First-principles data

Within GGA-PBEsol, NpAl3 (space group Pm-3m, No. 221) is found to have a highest Γ-point phonon frequency of the simulation cell of 305.9 cm⁻¹ and a largest atomic spin magnetic moment of 3.498 μ_B. Experimentally, it has an ordered moment of 1.3 μB (for Np, roughly, at a low temperature, by neutron diffraction and Mössbauer spectroscopy, on a polycrystal).

T′-La4Ni3O8 was studied in PBEsol+U, where its low-frequency dielectric constant equals 27.4.

A two-dimensional crystal of BSe (two layers, turned 180°, Se over Se) was studied in DFT-LDA, where its E_vac − E_VBM equals 5.77 eV.

Within r2SCAN meta-GGA, Cs12C2Te5 (space group P-62m, No. 189) is found to have a volume of 49.0 Å³/atom.

MgGa2Ge2 (space group P-3m1) was studied in r2SCAN meta-GGA (remark: metallic, and in good metals electrons carry most of the heat), where its K/G equals 3.90, its longitudinal speed of sound equals 3.93 km s⁻¹, its transverse elastic wave velocity vt equals 1.72 km s⁻¹, its vm equals 1.94 km s⁻¹, its Debye temperature equals 213 K and its minimum phonon thermal conductivity equals 0.56 W m-1 K-1.

Within r2SCAN meta-GGA, Ti2Mn12P7 (space group P-6) is found to have a first-neighbor distance r(Mn–P) of 2.27 angstrom and a first-neighbor distance r(Ti–P) of 2.68 angstrom.

Within B3LYP, CaZnOS (space group P63mc, No. 186) is found to have a formation energy per atom of -2.12 eV atom⁻¹.

Within AM05, Sr4SiGe3F4 (space group Pm, No. 6) (remark: doubtful: it includes the strain energy of another functional's geometry) is found to have a mixing energy relative to SrGeF and SrSiF in the R-3m structure of 2.915 meV per atom.

Pd2ZrGa (space group Fm-3m) was studied in PBE+D3, where its formation energy per atom equals -0.75 eV atom⁻¹.

NbCoIrGa (space group I-4m2, No. 119) was studied in r2SCAN meta-GGA, where its electron occupation of the 4d subshell per niobium atom equals 4.2, its occupied Nb 4d band center relative to the Fermi level equals -3.65 eV, its electron occupation of the 3d subshell per cobalt atom equals 7.9, its occupied Co 3d band center relative to the Fermi level equals -1.87 eV, its electron occupation of the 5d subshell per iridium atom equals 7.9 and its occupied Ir 5d band center relative to the Fermi level equals -3.83 eV.

Zr4MoRu3 (space group P4/mmm, No. 123) was studied in r2SCAN meta-GGA, where its Fermi-level DOS projected onto Zr 4d orbitals (per eV per Zr atom) equals 0.32, its Fermi-level DOS projected onto Mo 4d orbitals (per eV per Mo atom) equals 1.37 and its Fermi-level DOS projected onto Ru 4d orbitals (per eV per Ru atom) equals 0.28.

C12H12B2N4 (space group P21/c, No. 14) was studied in r²SCAN+rVV10, where its CB effective mass me* at 14° from the a* direction equals 2.6 m₀, its electron effective mass at 14° from the c axis equals 9.4 m₀ and its electron effective mass along [010] equals 27 m₀.

Within HSE06+D3, AgCuInGaTe4 (space group I-4, No. 82) is found to have a calculated lowest direct bandgap of 1.27 eV, a calculated band gap including spin-orbit coupling of 1.03 eV, a ρ of 6.18 g/cm³ and an energy above the convex hull of competing phases of 4 meV per atom.

Within r²SCAN+rVV10, Ge4Zn2O4Br3Cl (space group P1) (remark: doubtful) is found to have a directionally averaged hole effective mass (harmonic mean) of 1.150 m₀.

Ta2Si (space group I4/mcm) was studied in SCAN, where its N(E) within ~0.4 eV of EF equals 0.550 states/eV per atom.

Within r²SCAN+rVV10 with HSE06 band edges, hexagonal NiAs(10-10) on top of orthorhombic RuGa2(111) (remark: this method failed a lab check: a barrier's change between two metals on one substrate) is found to have an n-type barrier height of 0.90 eV and a p-type barrier height of -0.31 eV.

TaNb6In (space group Pm-3, No. 200) was studied in r2SCAN meta-GGA, where its optical dielectric constant (real part, 633 nm) equals -5.2 and its imaginary relative permittivity (2nk) at 633 nm equals 28.

Sn3Si (space group Imm2, No. 44) (at 0.5 GPa) was studied in r2SCAN meta-GGA, where its unit-cell edge length a equals 4.419 angstrom, its cell length b equals 14.53 angstrom, its c-axis length equals 7.657 angstrom, its ρ equals 5.191 g/cm³, its mean NN distance equals 2.624 angstrom and its shortest Sn–X distance (X in the first shell) equals 2.636 angstrom.

Y5BiP6 (space group C2/m, No. 12) was studied in r²SCAN shifted to the HSE06 gap, where its calculated excess of the optical onset over the energy gap equals 1.08 eV, its direct absorption edge (α = 10 μm⁻¹) equals 1.64 eV, its α_dir(589 nm) equals 21 per μm and its theoretical maximum power conversion efficiency of a 0.5 μm thick solar cell from direct absorption equals 1.7 %.

MnRhNiGa (space group Pmmm, No. 47) was studied in PBEsol+DMFT, where its largest persistent d-electron local moment in the paramagnet equals 3.705 μ_B and its instantaneous d-shell moment (maximum over sites) equals 3.835 μ_B.

Within r2SCAN meta-GGA, YZrGa (space group I4/mmm) is found to have a formation energy per atom of -0.52 eV atom⁻¹.

Within r²SCAN+rVV10, Ra2H2Te (space group I4/mmm, No. 139) is found to have an E_above_hull of 0.0 meV per atom, a cohesive energy of the solid of 3.25 eV atom⁻¹, a ρ of 6.67 g/cm³ and a formation energy E_f calculated with spin–orbit coupling (SOC) of -1.144 eV atom⁻¹.

Sb-121 Moessbauer spectrometry of BiFeSbO6 (space group P-3, No. 147) was studied in r2SCAN meta-GGA, where its Sb IS vs. InSb equals 7.82 mm/s, its Mössbauer quadrupole coupling of antimony equals -1.84 mm/s, its Sb-site Vzz equals 4.20 ×10²¹ V/m² and its (Vxx − Vyy)/Vzz at the Sb site equals 0.00.

Within r²SCAN+rVV10 shifted to the HSE06 gap, MgBr6 (space group P-1) is found to have a static refractive index n(0) of 2.30, an electronic contribution to the dielectric constant of 5.31, a n at 589 nm of 2.59, a Δn(λ → ∞) of 1.421, a birefringence (λ = 589 nm) of 1.972 and a direct absorption edge (α = 1 μm⁻¹) of 2.63 eV.

Hydrogen at an interstitial site in MgCd2Te3 (space group Cc, No. 9) (in the growth that favours it most) was studied in r²SCAN+rVV10 with HSE06 band edges, where its defect formation energy ΔHD,q (q = +1, EF = EV) equals 1.03 eV and its defect formation energy ΔHD,q (q = -1, EF = EV) equals 3.21 eV.

Zr5InPb3 (space group P63/mcm) was studied in r2SCAN meta-GGA, where its electron occupation of the 4d subshell per zirconium atom equals 3.1, its occupied Zr 4d band center relative to the Fermi level equals -1.50 eV, its electron occupation of the 5s subshell per indium atom equals 1.1, its occupied In 5s band center relative to the Fermi level equals -6.02 eV, its electron occupation of the 5p subshell per indium atom equals 2.2 and its occupied In 5p band center relative to the Fermi level equals -2.72 eV.

MoWAl (space group Cmcm, No. 63) was studied in GGA-PBEsol, where its lowest q = 0 optical phonon frequency ν_opt (minus sign if imaginary) equals -57.51 cm⁻¹.

Within r²SCAN+rVV10, Ir(111) on LaScO3(001) (orthorhombic perovskite structure) is found to have an interface distance d_int of 2.03 angstrom.

Within HSE06 + SOC, electrons in Ca2Pd3O8 (space group R-3m) is found to have a thermoelectric power (TEP) at 300 K with doping of 1e+18 per cubic centimetre of -693 uV/K, a thermoelectric power (TEP) at 300 K with doping of 1e+19 per cubic centimetre of -495 uV/K, a thermoelectric power (TEP) at 300 K with doping of 1e+20 per cubic centimetre of -299 uV/K and a thermoelectric power (TEP) at 300 K with doping of 1e+21 per cubic centimetre of -116 uV/K.

Within r2SCAN meta-GGA, ScZr2Ir4Zn (space group R-3m) is found to have a volume of 16.5 Å³/atom.

Within r²SCAN+U, Rb2Ni3PdF12 (space group R-3m) is found to have an electron occupation of the 2p subshell per fluorine atom of 5.7 and an occupied F 2p band centre relative to the VBM of -3.75 eV.

Within r2SCAN meta-GGA, a neutral zirconium vacancy in ZrPdGe (space group Pnma, No. 62) (Zr-rich) is found to have an unrelaxed E_form of 4.18 eV and a change in net magnetic moment of 0.0 μ_B.